| compound | symmetry | theory | result | measured |
|---|---|---|---|---|
| NbPdS₂ | #194 | r²SCAN | elastic constant (C11) 156 GPa; elastic constant (C12) 49.3 GPa; elastic constant (C13) 78.6 GPa; elastic constant (C33) 415 GPa; elastic constant (C44) 24.1 GPa | - |
| YNiGa₂ | #63 | r²SCAN | elastic constant (C11) 188 GPa; elastic constant (C12) 74.7 GPa; elastic constant (C13) 101 GPa; elastic constant (C22) 139 GPa; elastic constant (C23) 43.1 GPa; elastic constant (C33) 172 GPa | - |
| Rb2NaCrF6 | Fm-3m | r²SCAN+U | elastic constant (C11) 90.8 GPa; elastic constant (C12) 27.9 GPa; elastic constant (C44) 27.9 GPa | - |
| YSc₄O | #63 | r²SCAN | elastic constant (C44) 37.3 GPa; elastic constant (C55) 45.9 GPa; elastic constant (C66) 54.2 GPa | - |
| LT-Li₆PS₅I | - | r²SCAN | elastic constant (C44) 15.0 GPa; elastic constant (C55) 14.3 GPa; elastic constant (C66) 14.0 GPa; elastic constant (C15) 0.7 GPa; elastic constant (C25) 0.4 GPa; elastic constant (C35) 0.6 GPa | - |
| ZrBeSi | #194 | r²SCAN | elastic constant (C11) 316 GPa; elastic constant (C12) 67.9 GPa; elastic constant (C13) 74.1 GPa; elastic constant (C33) 244 GPa; elastic constant (C44) 139 GPa | - |
| Y₂Sc₅ | #12 | r²SCAN | elastic constant (C44) 39.6 GPa; elastic constant (C55) 23.9 GPa; elastic constant (C66) 39.3 GPa; elastic constant (C15) -12.5 GPa; elastic constant (C25) -1.4 GPa; elastic constant (C35) 14.9 GPa | - |
| MgO2 | Pa-3 | r²SCAN | elastic constant (C11) 268 GPa; elastic constant (C12) 79.7 GPa; elastic constant (C44) 93.3 GPa | - |
| ordered Mg₇Ga₀.₅Al₀.₅ | #38 | r²SCAN | elastic constant (C11) 78.4 GPa; elastic constant (C12) 26.3 GPa; elastic constant (C13) 24.1 GPa; elastic constant (C22) 66.1 GPa; elastic constant (C23) 35.2 GPa; elastic constant (C33) 68.6 GPa | - |
| YAgMgTe3 | P21/m | r²SCAN+rVV10 | elastic constant (C11) 62.3 GPa; elastic constant (C12) 24.9 GPa; elastic constant (C13) 40.4 GPa; elastic constant (C22) 95.9 GPa; elastic constant (C23) 44.4 GPa; elastic constant (C33) 69.6 GPa | - |
| Fr₂TeO₂F₄ | #12 | r²SCAN | elastic constant (C46) 5.2 GPa | - |
| Fe₅Pt₆Ge | #71 | r²SCAN | elastic constant (C44) 73.3 GPa; elastic constant (C55) 138 GPa; elastic constant (C66) 93.2 GPa | - |
| CuPdF₆ | #2 | r²SCAN | elastic constant (C24) -6.8 GPa; elastic constant (C25) -7.4 GPa; elastic constant (C26) -0.7 GPa; elastic constant (C34) -1.4 GPa; elastic constant (C35) -2.6 GPa; elastic constant (C36) 2.1 GPa | - |
| Y₃Se₂S₂ | #12 | r²SCAN+rVV10 | elastic constant (C46) -9.7 GPa | - |
| C12H11N3 | P21 | r²SCAN+rVV10 | elastic constant (C44) 11.2 GPa; elastic constant (C55) 5.9 GPa; elastic constant (C66) 10.4 GPa; elastic constant (C15) -2.2 GPa; elastic constant (C25) 3.3 GPa; elastic constant (C35) -3.2 GPa | - |
| brucite Mg(OH)2 | P-3m1 | r²SCAN+rVV10 | elastic constant (C11) 177 GPa; elastic constant (C12) 50.3 GPa; elastic constant (C13) 16.8 GPa; elastic constant (C33) 79.0 GPa; elastic constant (C44) 31.9 GPa; elastic constant (C14) -2.2 GPa | C11 = 156.7 GPa (brucite, trigonal, single crystal, 300 K, Brillouin scattering), C12 = 44.4 GPa (brucite (CdI2-type, trigonal), single crystal, 300 K, Brillouin spectroscopy), C13 = 12 GPa (brucite, trigonal, single crystal, 300 K, Brillouin scattering), C33 = 46.3 GPa (brucite, trigonal, single crystal, 300 K, Brillouin scattering), C44 = 21.7 GPa (brucite, trigonal, single crystal, 300 K, Brillouin scattering) |